r²SCAN gives SrLa7 in Fm-3m a plasma frequency of 2.68 eV, a rms Fermi velocity of 2.91 ×10⁵ m/s and a resistivity times mean free path of 21.8 ×10⁻¹⁶ Ω m². r²SCAN predicts that Zr2Ni2GaSb in I-42d has a largest shear thickness coupling k2 of 0.3 %, a largest clamped film e31f of 0.26 C/m² and a largest harvesting figure of 0.3 GPa. r²SCAN gives BaCaZnSn in F-43m a r2SCAN gap without the coupling of 0.16 eV. r²SCAN+rVV10 with HSE06 band edges gives chalcopyrite MgGeSb2 a p type limit above valence band of -0.10 eV and a n type limit below conduction band of 0.12 eV. r²SCAN predicts that LaScNi2As2 in P-3m1 has a resistivity times mean free path along worst axis of 35.0 ×10⁻¹⁶ Ω m². r²SCAN predicts that BaMg9Al2 in I41/amd has a width of hyperbolic range of 0.00 eV and a mean interband ε2 from 800 to 2500 nm of 65. r²SCAN predicts that Pd7Bi2SbAs2 in I4/mmm has a resistivity times mean free path along worst axis of 78.9 ×10⁻¹⁶ Ω m². r²SCAN predicts that Sc4RhTe in Pnma has a formation energy of -0.84 eV per atom. DFT-LDA predicts that alpha-PbO in P4/nmm (+3% uniaxial strain along [001]) has a volume of 19.3 Å³ per atom. In the lab, unstrained PbO (P4/nmm) shows a volume of 19.83 Å³/atom (295 K, diffraction). HSE06+SOC gives p-type transport in beta-BaB2O4 (remark: The holes are so heavy that they may hop rather than move in bands, which the calculation assumes) a highest power factor over relaxation time (300 K) of 5.2 ×10¹⁰ W/(m K² s), a highest power factor over relaxation time (600 K) of 4.3 ×10¹⁰ W/(m K² s) and a highest power factor over relaxation time (900 K) of 3.8 ×10¹⁰ W/(m K² s). r²SCAN gives LiZnPO4 in Pna21 (T/K = 600) a lattice thermal conductivity of 3.3 W/(m K), an isotopically pure lattice thermal conductivity of 3.3 W/(m K), a lattice thermal conductivity in 100 nm grains of 2.4 W/(m K), a lattice thermal diffusivity of 1.1 mm²/s, an isochoric heat capacity of 3.07 MJ/(m³ K) and a heat capacity weighted anharmonic linewidth percent of frequency of 4.6. mBEEF predicts that Bi2Si2O7 in C2/m has a volume of 14.0 Å³ per atom. HSE06+SOC gives n-type carriers in Ca2(C2O4)Cl2·2H2O in C2/m a Seebeck coefficient at 300 K (doping 1e+18 per cm³) of -688 μV/K, a Seebeck coefficient at 300 K (doping 1e+19 per cm³) of -490 μV/K, a Seebeck coefficient at 300 K (doping 1e+20 per cm³) of -292 μV/K and a Seebeck coefficient at 300 K (doping 1e+21 per cm³) of -103 μV/K. r²SCAN gives NiTi2O5 in Cmcm a density of 4.34 g/cm³, an energy above competing phases of 34 meV/atom and a cohesive energy of 6.29 eV/atom. r²SCAN predicts that MoIr3 on AlN(0001) has an interface energy of 2.59 J/m². r²SCAN predicts that the (32-2) Ti4V3 surface in P21/m has a work function of 3.47 eV. r²SCAN predicts that CaSc2S4 in Fd-3m has an elastic constant (C11) of 74.9 GPa, an elastic constant (C12) of 65.4 GPa and an elastic constant (C44) of 28.4 GPa. r²SCAN+rVV10 gives Na3YI6 in C2 a nearest neighbours (Y–I) of 3.04 Å and a nearest neighbours (Na–I) of 3.14 Å. HSE06+SOC predicts that n-type carriers in YPSe2S2 in P-1 has a Seebeck coefficient at 300 K (doping 1e+18 per cm³) of -549 μV/K, a Seebeck coefficient at 300 K (doping 1e+19 per cm³) of -352 μV/K, a Seebeck coefficient at 300 K (doping 1e+20 per cm³) of -168 μV/K and a Seebeck coefficient at 300 K (doping 1e+21 per cm³) of -44 μV/K. r²SCAN+rVV10 predicts that Pb6MoO6(BO3)2 in Cmcm has an electrons per atom (filled shells, Pb 6s) of 1.8, a band centre from the valence band top (filled shells, Pb 6s) of -5.90 eV, an electrons per atom (filled shells, Pb 6p) of 1.0, a band centre from the valence band top (filled shells, Pb 6p) of -3.38 eV, an electrons per atom (filled shells, Mo 4d) of 3.5 and a band centre from the valence band top (filled shells, Mo 4d) of -4.94 eV. r²SCAN predicts that Sc4GaN5 in I4/m has a shear modulus of 145 GPa and a Young's modulus of 355 GPa. r²SCAN predicts that Cd2B2O5 in P-1 has a gap slope with pressure of 40.7 meV/GPa, a calculated gap slope with log volume of -4.13 eV, a calculated least direct gap slope with log volume of -4.24 eV and a hydrostatic bulk modulus of 101 GPa. GGA-PBEsol predicts that Zr3Ru2Ir in P4/mmm has a calculated band gap of 0.00 eV. r²SCAN+rVV10 and r²SCAN predicts that CaNb2F12 in C2 has a strongest Raman line of 746 cm-1, a strongest Raman line percent of area of 23, a strongest Raman line efficiency of 40 ×10⁻⁹ per cm per sr, a total Raman efficiency of 170 ×10⁻⁹ per cm per sr and a mean electronic permittivity of 2.26.